DFT results

[r²SCAN] vanadyl molybdate(001) surface (P4/n, No. 85): surface energy = 0.20 J/m2
[r²SCAN] Sc6Ge2TeS3 (C2/m, No. 12): interband ε2 (3 eV) = 8.8, interband ε2 (5 eV) = 7.4
[r²SCAN] Ca2Bi2O5 (P-1): energy above hull = 7 meV/atom, cohesive energy = 4.71 eV/atom, density = 6.43 g/cm³, formation energy with spin-orbit coupling = -2.083 eV/atom [observed: density 6.468 g/cm³ (from XRD lattice parameters)]
[r²SCAN+rVV10] Ag3ThI2Br6 (C2/m): nearest neighbours (Ag–I) = 2.81 Å, nearest neighbours (Th–Br) = 2.85 Å
[r²SCAN] Y2Pd6B (R-3m, No. 166): states at the Fermi level per eV per atom of its element (Y 4d) = 0.18, states at the Fermi level per eV per atom of its element (Pd 4d) = 0.15, states at the Fermi level per eV per atom of its element (B 2p) = 0.47
[r²SCAN+rVV10] Ba2InTiSe5 (Cmc21): largest spin moment within a sphere = 0.85 μB, mean spin splitting in the top 1 eV of filled states = 0.001 eV, mean spin splitting in the bottom 1 eV of empty states = 0.007 eV, best other order less best altermagnet = -0.1 meV per magnetic atom
[r²SCAN+rVV10] Mn2Au(001) on top of MgSe2(100) (remark: this method failed a lab check: work of separation): work of separation = 2.50 J/m²
[r²SCAN] a-Ho0.7Ge0.3O1.65–4H-SiC interface (remark: a learned potential made the glass): insulator density = 7.269 g/cm³, insulator's optical permittivity = 3.515
[Hartree-Fock] Ga3SbSe2Te4 (Pm): onset of strong absorption (10 per μm) = 6.356 eV, reflectance at 589 nm = 19.87 %, refractive index at 589 nm = 2.608, refractive index at 193 nm = 4.408, extinction coefficient at 193 nm = 0.281
[r²SCAN+rVV10 with HSE06 band edges] Tc3Se4I (P21/c), Tc vacancy, site 4e at 0.04 0.06 0.66 (remark: further charges may be stable): transition level above valence band (+1/0) = 0.26 eV, transition level below conduction band (+1/0) = 1.19 eV, transition level above valence band (0/-1) = 0.81 eV, transition level below conduction band (0/-1) = 0.64 eV, transition level above valence band (-1/-2) = 1.25 eV, transition level below conduction band (-1/-2) = 0.20 eV
[GGA-PBEsol] MoTaNb2W4 (C2/m): formation energy = -0.08 eV/atom
[r²SCAN+rVV10] Cs3KNp2Te6 (C2/m): electrons per atom (filled shells, Cs 5p) = 6.0, band centre from the valence band top (filled shells, Cs 5p) = -8.37 eV, electrons per atom (filled shells, K 3p) = 6.0, band centre from the valence band top (filled shells, K 3p) = -13.02 eV, electrons per atom (filled shells, Np 6d) = 2.3, electrons per atom (filled shells, Np 5f) = 4.0
[r²SCAN+rVV10] Ba2MgP2 (Ibam, No. 72): elastic constant (C44) = 15.5 GPa, elastic constant (C55) = 21.1 GPa, elastic constant (C66) = 18.9 GPa
[r²SCAN] Ba3Mg7Ga4 (C2/m, No. 12): states at the Fermi level = 0.53 per eV per atom
[r²SCAN] potassium strontium carbonate fluoride (P-6m2, No. 187): percent change of axes for 1 percent of volume (a) = 0.33, percent change of axes for 1 percent of volume (c) = 0.35
[r²SCAN+rVV10] Sn4AsSe3 (I4/mmm, No. 139): shear modulus = 26.7 GPa, Young's modulus = 69.6 GPa, Poisson ratio = 0.31, density = 6.32 g/cm³, hydrostatic bulk modulus = 59.5 GPa, universal anisotropy index = 2.1
[r²SCAN] LaPtGa (P-6m2, No. 187): volume = 22.9 Å³/atom
[LDA] Ti4Mn3Rh (P4/mmm, No. 123), -4.5% uniaxial strain along [110]: density of states within about 0.2 eV of the Fermi level = 0.840 states/eV per atom
[r²SCAN] CsSbS2 (P21/c, No. 14), neutral S vacancy defect, S-rich: formation energy = 1.71 eV
[linear response in r²SCAN] ZrNb3In2C2 (P3m1, No. 156): electron-phonon coupling λ = 0.31
[GGA-PBEsol] Ta3Nb5(110) surface (P4/mmm, No. 123), 6.9 Å film: work function = 4.73 eV
[HSE] Sr3Ta2O7 (I4/mmm, No. 139): formation energy = -2.88 eV/atom
[r²SCAN] Y4Ni3Sn (Pmm2, No. 25): computed band gap = 0.00 eV
[r²SCAN+rVV10] MnSeS (R3m): mean phonon frequency = 207 cm-1, Debye temperature of the mean phonon frequency = 397 K, widest phonon gap = 27 cm-1, zero point energy = 38.5 meV/atom, isochoric specific heat at 298 K = 0.411 J/(g K)
[HSE] D022 tantalum trialuminide (I4/mmm, No. 139), -1.5% biaxial strain in the (100) plane: lowest optical phonon at the zone centre (negative if imaginary) = 172.3 cm⁻¹
[r²SCAN+rVV10 shifted to the HSE06 gap] C7H8S (P21/c, No. 14): refractive index at long wavelengths = 1.81, electronic permittivity = 3.26, refractive index at 589 nm = 1.85, birefringence at long wavelengths = 0.205, birefringence at 589 nm = 0.235, Abbe number = 26
[r²SCAN] silver dichromate (P-1, No. 2) (remark: doubtful: a label or description may not fit the structure that was computed): lattice constant a = 6.791 Å, lattice constant b = 6.982 Å, lattice constant c = 7.059 Å
[LDA] CuAu-ordered CuInS2 (P-4m2) (remark: doubtful: it includes the strain energy of another functional's geometry): formation energy = -0.57 eV/atom [observed: CuInS2 (I-42d): formation enthalpy -221.7 kJ/mol]
[r²SCAN] NiRuP6 (C2/m), (100) surface, no spin: surface energy = 1.17 J/m2
[r²SCAN+U] CaNiP4O12 (C2/c, No. 15): mean Bader charge (Ca) = 1.68 e, mean Bader charge (Ni) = 1.47 e, mean Bader charge (P) = 3.88 e, mean Bader charge (O) = -1.56 e
[r²SCAN] Zr5Os4Ag (P4/mmm, No. 123), neutral Zr vacancy defect, site 2g at 0 0 0.39, Zr-rich: unrelaxed formation energy = 3.37 eV
[GGA-PBEsol] Ag5Al3 (R3m, No. 160), Li atom occupying an Ag lattice site (site 4 of 5), 1 in 20 (remark: doubtful): density of states within about 0.4 eV of the Fermi level = 0.282 states/eV per atom